Values from experiment

When Cs3Sb (Cu3Al type, Fm-3m, Z = 4, completely ordered cell) is measured, the volume of the conventional unit cell is 758.6 Å³, or 47.41 Å³ per atom.
Researchers measured PH3C6O (Pnma, 44 atoms per cell, 100 K, diffraction) and found that its volume of the conventional unit cell is 626.4 Å³, or 14.24 Å³ per atom.
When OsW2 (D8b, P42/mnm, 30 atoms per cell) is measured, the volume of the conventional unit cell is 461.8 Å³, or 15.39 Å³ per atom.
When C10H8N2Se (P-1, 42 atoms per cell, 110 K, diffraction) is measured, the volume of the conventional unit cell is 452.7 Å³, or 10.78 Å³ per atom.
Researchers measured HfB (NaCl type, Fm-3m, 8 atoms per cell) and found that its volume of the conventional unit cell is 98.61 Å³, or 12.33 Å³ per atom.
Researchers measured YbFe4Ge2 (P42/mnm, Z = 2, diffraction) and found that its volume of the conventional unit cell is 202.5 Å³, or 14.47 Å³ per atom.
When Gd3Fe5O12 (garnet, Ia-3d, Z = 8, 298 K) is measured, the volume of the conventional unit cell is 1940 Å³, or 12.12 Å³ per atom.
When MnSnTeO6 (chiral trigonal, MnSb2O6 type, P321, 27 atoms per cell, 15 K, neutron powder diffraction) is measured, the volume of the conventional unit cell is 319 Å³, or 11.82 Å³ per atom.
Researchers measured Cs (bcc, Im-3m, 2 atoms per cell, 298 K) and found that its volume of the conventional unit cell is 230.3 Å³, or 115.17 Å³ per atom.
When Li3Al2 (R-3m, hexagonal axes, Z = 3, powder X-ray diffraction) is measured, the volume of the conventional unit cell is 246.7 Å³, or 16.45 Å³ per atom.
Researchers measured CuHgSI (Pna21, 16 atoms per cell, diffraction) and found that its volume of the conventional unit cell is 418.8 Å³, or 26.18 Å³ per atom.
Researchers measured YRu2Ge2 (CeAl2Ga2 type, I4/mmm, 10 atoms per cell) and found that its volume of the conventional unit cell is 175.6 Å³, or 17.56 Å³ per atom.